First-principles data

r²SCAN+rVV10 predicts that orthorhombic Cs₂CuNbSe₄ in Fddd has an isochoric heat capacity (50 K) of 100.8 J/(mol K), an isochoric heat capacity (100 K) of 149.6 J/(mol K), an isochoric heat capacity (200 K) of 181.6 J/(mol K), an isochoric heat capacity (298 K) of 190.4 J/(mol K), an isochoric heat capacity (600 K) of 197.6 J/(mol K) and an isochoric heat capacity (1000 K) of 198.4 J/(mol K).
As measured, CaAl2O4 (orthorhombic) has a standard entropy of 114 J/(mol K). r²SCAN gives calcium ferrite-type CaAl2O4 in Pnma a vibrational entropy (50 K) of 1.4 J/(mol K), a vibrational entropy (100 K) of 9.1 J/(mol K), a vibrational entropy (200 K) of 46.2 J/(mol K), a vibrational entropy (298 K) of 86.8 J/(mol K), a vibrational entropy (600 K) of 186.2 J/(mol K) and a vibrational entropy (1000 K) of 270.2 J/(mol K).
r²SCAN predicts that triclinic Ba₃Sb₂O₆ in P1̄ has a vibrational entropy (50 K) of 54 J/(mol K), a vibrational entropy (100 K) of 135 J/(mol K), a vibrational entropy (200 K) of 260 J/(mol K), a vibrational entropy (298 K) of 349 J/(mol K), a vibrational entropy (600 K) of 524 J/(mol K) and a vibrational entropy (1000 K) of 660 J/(mol K).
r²SCAN+rVV10 gives trigonal W₂MoTe₄S₂ in P3m1 an energy above hull of 102 meV/atom, a cohesive energy of 4.67 eV/atom, a states at Fermi level of 0.06 per eV per atom, an unenhanced Sommerfeld coefficient of 1.17 mJ/(mol K²), a density of 8.14 g/cm³ and a formation energy with spin-orbit coupling of -0.323 eV/atom.
PBEsol+DMFT predicts that tetragonal VGeP in P4/nmm (with the lattice vectors of TaGeP) has an electronic heat capacity coefficient γ of 3.960 mJ/(mol K²).
r²SCAN gives Au4SnP10 in R3m an isochoric heat capacity (50 K) of 102 J/(mol K), an isochoric heat capacity (100 K) of 182 J/(mol K), an isochoric heat capacity (200 K) of 282 J/(mol K), an isochoric heat capacity (298 K) of 324 J/(mol K), an isochoric heat capacity (600 K) of 360 J/(mol K) and an isochoric heat capacity (1000 K) of 369 J/(mol K).
r²SCAN gives rhombohedral Cr₆US₈ in R3̄ an energy above hull of 56 meV/atom, a cohesive energy of 4.38 eV/atom, a states at Fermi level of 0.21 per eV per atom, an unenhanced Sommerfeld coefficient of 7.7 mJ/(mol K²), a density of 4.92 g/cm³ and a formation energy with spin-orbit coupling of -1.032 eV/atom.
PBEsol+DMFT gives hexagonal Ni₃Si in P6₃/mmc an electronic heat capacity coefficient γ of 5.668 mJ/(mol K²).
Experiment gives HfSi2 (Cmcm) a density of 8.03 g/cm³ (theoretical density). r²SCAN predicts that HfSi2 in P6222 has an energy above hull of 112 meV/atom, a cohesive energy of 5.69 eV/atom, a states at Fermi level of 0.33 per eV per atom, an unenhanced Sommerfeld coefficient of 2.34 mJ/(mol K²), a density of 8.11 g/cm³ and a formation energy with spin-orbit coupling of -0.461 eV/atom.
r²SCAN predicts that cubic Ti₃Te in Pm3̄n has a lowest optical phonon at the zone centre (negative if imaginary) of 102.4 cm⁻¹, a mean linear thermal expansion coefficient at 300 K of 10.59 10⁻⁶/K, a mean Grüneisen parameter at 300 K of 1.707, a heat capacity at constant pressure at 300 K of 99.20 J/(mol K) and an entropy at 298.15 K of 130.80 J/(mol K).
PET-OMAD-S (machine-learned potential) predicts that orthorhombic SrCaMgAsP in Cmc2₁ has a lowest optical phonon at the zone centre (negative if imaginary) of 78.19 cm⁻¹, a mean linear thermal expansion coefficient at 300 K of 15.74 10⁻⁶/K, a mean Grüneisen parameter at 300 K of 1.274, a heat capacity at constant pressure at 300 K of 118.65 J/(mol K) and an entropy at 298.15 K of 164.25 J/(mol K).
r²SCAN+rVV10 gives monoclinic Ba₂Bi₂O₂Se₃ in C2/m an isochoric heat capacity (50 K) of 98.1 J/(mol K), an isochoric heat capacity (100 K) of 156.6 J/(mol K), an isochoric heat capacity (200 K) of 196.2 J/(mol K), an isochoric heat capacity (298 K) of 209.7 J/(mol K), an isochoric heat capacity (600 K) of 220.5 J/(mol K) and an isochoric heat capacity (1000 K) of 223.2 J/(mol K).
In the lab, PdCoO2 (R-3m) shows a Sommerfeld coefficient of 1.28 mJ/(mol K²). PBEsol+DMFT predicts that PdCoO₂ delafossite has an electronic heat capacity coefficient γ of 1.444 mJ/(mol K²).
PBEsol+DMFT predicts that NiPTe in P3m1 has an electronic heat capacity coefficient γ of 2.985 mJ/(mol K²).
r²SCAN gives Ti6PtGa in Pm-3 an energy above hull of 10 meV/atom, a cohesive energy of 5.09 eV/atom, a states at Fermi level of 1.07 per eV per atom, an unenhanced Sommerfeld coefficient of 20.16 mJ/(mol K²), a density of 7.16 g/cm³ and a formation energy with spin-orbit coupling of -0.515 eV/atom.
r²SCAN predicts that monoclinic MnCr₂S₄ in C2/m has a vibrational entropy (50 K) of 9.8 J/(mol K), a vibrational entropy (100 K) of 43.4 J/(mol K), a vibrational entropy (200 K) of 119.0 J/(mol K), a vibrational entropy (298 K) of 177.1 J/(mol K), a vibrational entropy (600 K) of 291.9 J/(mol K) and a vibrational entropy (1000 K) of 379.4 J/(mol K).
r²SCAN predicts that α-SrCN₂ in Pnma has an isochoric heat capacity (50 K) of 15.6 J/(mol K), an isochoric heat capacity (100 K) of 38.0 J/(mol K), an isochoric heat capacity (200 K) of 59.6 J/(mol K), an isochoric heat capacity (298 K) of 69.6 J/(mol K), an isochoric heat capacity (600 K) of 84.0 J/(mol K) and an isochoric heat capacity (1000 K) of 92.0 J/(mol K).
r²SCAN gives orthorhombic ZnMnScS₄ in Imma an energy above hull of 50 meV/atom, a cohesive energy of 4.28 eV/atom, a states at Fermi level of 0.18 per eV per atom, an unenhanced Sommerfeld coefficient of 2.94 mJ/(mol K²) and a density of 3.56 g/cm³.
PBEsol predicts that cubic ordered NiGa₀.₅Al₀.₅ in Fm3̄m has a lowest optical phonon at the zone centre (negative if imaginary) of 161.6 cm⁻¹, a mean linear thermal expansion coefficient at 300 K of 13.46 10⁻⁶/K, a mean Grüneisen parameter at 300 K of 2.173, a heat capacity at constant pressure at 300 K of 47.70 J/(mol K) and an entropy at 298.15 K of 59.74 J/(mol K).
r²SCAN predicts that monoclinic LaRh₃Bi₂ in P2₁/m has an energy above hull of 68 meV/atom, a cohesive energy of 4.59 eV/atom, a states at Fermi level of 0.58 per eV per atom, an unenhanced Sommerfeld coefficient of 8.16 mJ/(mol K²), a density of 10.93 g/cm³ and a formation energy with spin-orbit coupling of -0.402 eV/atom.
r²SCAN gives orthorhombic CuBSe₂ in Pna2₁ a vibrational entropy (50 K) of 9.6 J/(mol K), a vibrational entropy (100 K) of 33.6 J/(mol K), a vibrational entropy (200 K) of 76.0 J/(mol K), a vibrational entropy (298 K) of 108.0 J/(mol K), a vibrational entropy (600 K) of 171.6 J/(mol K) and a vibrational entropy (1000 K) of 221.2 J/(mol K).
As measured, CoSi (P213) has a heat capacity of 10.6 cal/(mol K) (293 K). r²SCAN predicts that ε-CoSi has an isochoric heat capacity (50 K) of 3.0 J/(mol K), an isochoric heat capacity (100 K) of 16.0 J/(mol K), an isochoric heat capacity (200 K) of 34.8 J/(mol K), an isochoric heat capacity (298 K) of 42.0 J/(mol K), an isochoric heat capacity (600 K) of 47.8 J/(mol K) and an isochoric heat capacity (1000 K) of 49.0 J/(mol K).
r²SCAN+U predicts that tetragonal Ba₂GaMoO₆ in I4/mmm has a vibrational entropy (50 K) of 13 J/(mol K), a vibrational entropy (100 K) of 56 J/(mol K), a vibrational entropy (200 K) of 148 J/(mol K), a vibrational entropy (298 K) of 223 J/(mol K), a vibrational entropy (600 K) of 379 J/(mol K) and a vibrational entropy (1000 K) of 502 J/(mol K).
r²SCAN gives rhombohedral BaRhZnGa in R3m an energy above hull of 61 meV/atom, a cohesive energy of 3.45 eV/atom, a states at Fermi level of 0.58 per eV per atom, an unenhanced Sommerfeld coefficient of 5.44 mJ/(mol K²) and a density of 6.52 g/cm³.